Simulation summary

Within r2SCAN meta-GGA, Sc2Ir2Zn (Immm, No. 71) is found to have a states at the Fermi level of 0.51 per eV per atom.

La6CSb2 (Fm-3m) was studied in r2SCAN+rVV10 (remark: metallic, and in good metals electrons carry most of the heat), where its Debye temperature equals 164 K and its minimum lattice thermal conductivity equals 0.36 W/(m K).

Within r2SCAN meta-GGA, ZrRuRhZn (Pmmm, No. 47) is found to have an interband ε2 (0.5 eV) of 55, an interband ε2 (0.75 eV) of 33, an interband ε2 (1 eV) of 20, an interband ε2 (1.25 eV) of 19, an interband ε2 (1.5 eV) of 15 and an interband ε2 (2 eV) of 19.

Within r2SCAN+rVV10, C24H18Cu2I2N4O3 (C2, No. 5) is found to have an energy above hull of 227 meV/atom, a cohesive energy of 5.13 eV/atom, a density of 2.38 g/cm³ and a formation energy with spin-orbit coupling of -0.111 eV/atom.

Within r2SCAN meta-GGA, BaPd2Si2 (C2/c, No. 15) (no spin) is found to have a density of 6.24 g/cm³, a cohesive energy of 4.69 eV/atom and a states at Fermi level of 0.34 per eV per atom.

Pb2UTeO8 (P21/c) was studied in r2SCAN meta-GGA, where its elastic constant (C44) equals 33.4 GPa, its elastic constant (C55) equals 30.8 GPa, its elastic constant (C66) equals 34.8 GPa, its elastic constant (C15) equals -6.5 GPa, its elastic constant (C25) equals -7.2 GPa and its elastic constant (C35) equals -11.5 GPa.

Within r2SCAN meta-GGA, BiIn2UO8 (Cmmm) is found to have a states at Fermi level with spin-orbit coupling of 0.10 per eV per atom.

Within r2SCAN meta-GGA, CaNiZn11 (C2/m, No. 12) is found to have a volume of 14.9 Å³/atom.

Ag2CuPO4 (P1, No. 1) was studied in r2SCAN meta-GGA, where its elastic constant (C44) equals 35.3 GPa, its elastic constant (C55) equals 31.0 GPa, its elastic constant (C66) equals 23.3 GPa, its elastic constant (C14) equals -16.3 GPa, its elastic constant (C15) equals -3.8 GPa and its elastic constant (C16) equals -8.7 GPa.

Within rSCAN, scheelite-type KTcO4 (I41/a) (-0.8% biaxial strain in the (001) plane) is found to have a computed smallest direct gap of 3.719 eV.

Within r2SCAN + spin-orbit coupling, LiLaGe2 (Pnma) (remark: The undoped crystal's own electrons and holes change the coefficient by 10 μV/K or more up to 10²¹ per cm³ at 300 K, up to 10²¹ at 600 K and up to 10²¹ at 900 K, and the second set's often at heavier doping and lower temperature too. Those values, of which some even have their sign reversed, hang on the overlap, and on giving electrons and holes the same relaxation time. r2SCAN can close a real gap. HSE06 gives these bands no gap) is found to have a undoped conductivity over relaxation time (300 K) of 81 ×10¹⁸ per Ω m s, a undoped conductivity over relaxation time (600 K) of 82 ×10¹⁸ per Ω m s and a undoped conductivity over relaxation time (900 K) of 84 ×10¹⁸ per Ω m s.

Within r2SCAN+U, Li4MnWO6 (C2) is found to have a sizes of spin moments (with spin-orbit coupling, Mn) of 4.16 μB and a net spin moment (with spin-orbit coupling) of 5.00 μB per formula unit.

the hexagonal BN(0001)/TiPtSn(110) interface was studied in r2SCAN+rVV10, where its work of separation equals 0.38 J/m², its shortest distance across equals 2.75 Å and its interface dipole equals -0.99 eV.

Within r2SCAN+rVV10, AsS5Cl (P1, No. 1) is found to have a quadrupole coupling size (Cl) of 50.8 MHz and a highest NQR line (Cl) of 25.4 MHz.

Ir/GaSb(110) was studied in r2SCAN meta-GGA, where its interface energy equals 0.80 J/m².

RbMnPaN3 (P21/m, No. 11) was studied in r2SCAN meta-GGA, where its electron density of states mass equals 5.1 m_e, its effective density of conduction states at 300 K equals 2.9e+20 per cm³, its distance to the next conduction band of its spin equals 0.21 eV, its hole mass equals 1.2 m_e, its hole density of states mass equals 5.8 m_e and its effective density of valence states at 300 K equals 3.5e+20 per cm³.

Within r2SCAN meta-GGA, B20 RuGe (P213, No. 198) is found to have a volume of 14.3 Å³/atom.

a W3In/Al2O3 gate stack was studied in r2SCAN meta-GGA (remark: a learned potential made the glass; this method failed a lab check: effective work function on HfO₂), where its effective work function equals 4.133 eV.

Hf2CSe (R-3m) was studied in HSE06 hybrid DFT, where its density of states within about 0.2 eV of the Fermi level equals 0.269 states/eV per atom and its mean Fermi velocity equals 3.666 10⁵ m/s.

Ta2Co3 (Fdd2, No. 43) was studied in r2SCAN meta-GGA, where its mean Bader charge (Ta) equals 1.19 e and its mean Bader charge (Co) equals -0.79 e.

Within r2SCAN meta-GGA, TbCuAs2 (P4/nmm, No. 129) (+1.5% biaxial strain in the (001) plane) is found to have a volume of 19.0 Å³/atom. Measurements on unstrained TbCuAs2 (P4/nmm) find a volume of 18.83 Å³/atom (293 K, diffraction).

Within MACE-MPA-0 (machine-learned potential), Fe14CoNi (I4/mmm) (-1% biaxial strain in the (001) plane) is found to have a volume of 11.7 Å³/atom.

MgTiO3 (Cmcm, No. 63) was studied in SevenNet-0 (machine-learned potential), where its bulk modulus equals 156 GPa. As measured, MgTiO3 (R-3) has a bulk modulus of 161 GPa (single crystal, high-pressure single-crystal X-ray diffraction).

Within r2SCAN+rVV10, the (010) surface of Ag(NH3)Br (P21/m) (ending in H over AgNHBr) is found to have a surface energy of 0.23 J/m2.

Zn2Ga2O5 (R3m) was studied in HSE06 with spin-orbit coupling where it matters, at 300 K, where its density-of-states mass of the electrons in HSE06 equals 0.26 mₑ.

Ag2Zn5Ga4 (C2/m) was studied in r2SCAN meta-GGA, where its mean Bader charge (Ag) equals -0.20 e, its mean Bader charge (Zn) equals 0.02 e and its mean Bader charge (Ga) equals 0.07 e.

Within r2SCAN meta-GGA, BaFeN2 (Cmce, No. 64) is found to have a bulk over shear modulus of 3.55, a longitudinal sound speed of 4.57 km/s, a transverse sound speed of 2.07 km/s, a mean sound speed of 2.33 km/s, a Debye temperature of 277 K and a minimum lattice thermal conductivity of 0.77 W/(m K).

Ti4MoBi2 (I4/mcm, No. 140) was studied in r2SCAN meta-GGA, where its computed band gap with spin-orbit coupling equals 0.00 eV.

Ba6Ti5OS15 (C2221) was studied in r2SCAN meta-GGA, where its computed least direct gap equals 0.92 eV.

Within HSE06 hybrid DFT, Sn2SiGe5 (Cm, No. 8) is found to have a volume of 25.2 Å³/atom.

Within r2SCAN meta-GGA, cubic LaH2 is found to have a computed band gap of 0.00 eV. When LaH2 (Fm-3m) is measured, the band gap is 0 eV (metallic, no gap).

Within HSE06 hybrid DFT, LiTlTiF6 (P312, No. 149) is found to have a lowest optical phonon at the zone centre (negative if imaginary) of 45.81 cm⁻¹.